Formula  Symmetry  System  Functional  Result  lab value
B2 LiPd  -  -  r²SCAN  cell volume per atom 13.0 Å^3/atom  volume = 13.31 Å³/atom (diffraction)
Li2TaNbO6 (lithium tantalum niobium oxide)  R-3, no. 148  +1.5% uniaxial strain along [0001], other dimensions held  GGA-PBE  directionally averaged hole effective mass (harmonic mean) 1.937 m₀; total energy per atom referenced to zero strain 1.837 meV per atom; applied uniaxial stress (σ > 0 for tension) 4.093 GPa  -
LiBeN (lithium beryllium nitride)  P6_3/mmc, no. 194  -  r2SCAN+rVV10  cell volume per atom 7.7 Å^3/atom  LiBeN (P21/c): volume = 8.58 Å³/atom (diffraction)
InAl2P2As  P3m1  -  GGA-PBEsol  transverse sound velocity vt of the polycrystalline aggregate 3.224 km/s; θD from elastic constants 376.9 K  -
Rb2GeTeO6  R3  -  r²SCAN  cell volume per atom 15.5 Å^3/atom  -
Tl2Cd3Te4 (thallium cadmium telluride)  C2/c, no. 15  -  r2SCAN+rVV10  compression modulus 26 GPa  -
TaGaN2 (tantalum gallium nitride)  P3m1, no. 156  on the lattice of TaAlN2  HSE06+D3(BJ)-ATM  computed bandgap 0.00 eV  -
KMgSn  P4/nmm  -  GGA-PBE  ΔHf -0.20 eV atom⁻¹  -
Ca3Cu3Si4 (calcium copper silicide)  Cmcm, no. 63  -  r²SCAN  net magnetic moment μ 0.00 μB per atom  -
CdTc2O8 (cadmium technetium oxide)  P-3m1, no. 164  -  HSE  computed bandgap 4.92 eV  -
BGaPSb  P3m1, no. 156  -  DFT-LDA  electron band mass 0.36 m₀  -
YbPtGa2  Cmcm  -  r²SCAN  D_calc 11.50 g cm⁻³; E_hull (compound itself excluded from the hull) -12 meV per atom; E_coh 4.26 eV atom⁻¹; DOS at EF 0.92 per eV per atom  -
Al3PSb2  I-4m2  +3.38% shear strain between [001] and [100]  PET-MAD-S 1.6+D3(BJ) (machine-learned potential)  total energy per atom referenced to zero strain 4.168 meV per atom; shear stress component 1.522 GPa  -
(Mg, Te) co-doped GaP–45% GaAs (10^18.8 cm⁻³ Mg, 10^18.2 cm⁻³ Te) annealed at 500 °C after growth at 1000 °C in 10^−2 bar of hydrogen at anion share 0.78  -  -  Ours   (r2SCAN)  log10 p (cm^-3) 18.67; log10 dopant solubility [cm^-3] 19.50; chemical-potential supersaturation -0.0765 eV  -
AlCNZr  R3m, no. 160  -  MACE-MPA-0 (machine-learned potential)  single-crystal elastic constant C11 379.3 GPa; single-crystal elastic constant C12 193.1 GPa; single-crystal elastic constant C13 85.08 GPa; single-crystal elastic constant C33 421.3 GPa; single-crystal elastic constant C44 8.37 GPa  -
ZrWN (zirconium tungsten nitride)  P3m1, no. 156  -  GGA-PBEsol  θD from elastic constants 454.1 K  -